DFT results

At the r²SCAN level, a 2D sheet of PuCl3 shows an ionization potential of 6.0 eV.

At the r2SCAN+U+rVV10 and PBEsol+U level, V2MoSe4S2 (space group P3m1) (remark: has imaginary modes) shows an electronic permittivity of 17.0, a refractive index of 4.12, a birefringence of 2.130, a reflectance below the gap of 0.372, an electronic polarisability of 36.8 Å³ per formula unit and a highest polar longitudinal frequency of 454 cm-1.

According to HSE, NdOI (space group P4/nmm) (remark: 4f levels left out) has a calculated least direct gap of 4.72 eV, a calculated band gap with spin-orbit coupling of 4.29 eV and a calculated least direct gap with spin-orbit coupling of 4.39 eV.

At the HSE level, B19 TiPt (+3% [001] uniaxial strain) shows a volume of 16 Å³ per atom. Experiment gives unstrained TiPt (Pm-3m) a volume of 16.26 Å³/atom (diffraction).

According to r2SCAN+U, the (100) surface of Sc2V2O7 (space group P-1) (top layer half a plane of O, then O and V) has an outer atoms move out from slab middle (O) of 0.09 Å.

At the r2SCAN+rVV10 level, Zr2I3Br (space group Pmn21) shows a calculated band gap of 0.4 eV.

At the r2SCAN+rVV10 level, C11H16Cl2N2OPdS (space group P-1) shows an electron density of states mass of 11 m_e, an effective density of conduction states at 300 K of 9.6e+20 per cm³, a distance to the next conduction band of 0.06 eV, a hole mass of 17 m_e, a hole density of states mass of 9.5 m_e and an effective density of valence states at 300 K of 7.4e+20 per cm³.

According to r2SCAN+rVV10 shifted to the HSE06 gap, CsTlSnSe3 (space group C2/m) has a calculated onset above band gap of 0.28 eV, an onset of direct absorption at 10 per μm of 2.70 eV, a direct absorption at 589 nm of 0.00 per μm and an efficiency of an ideal solar cell 0.5 μm thick by direct absorption of 11.4 %.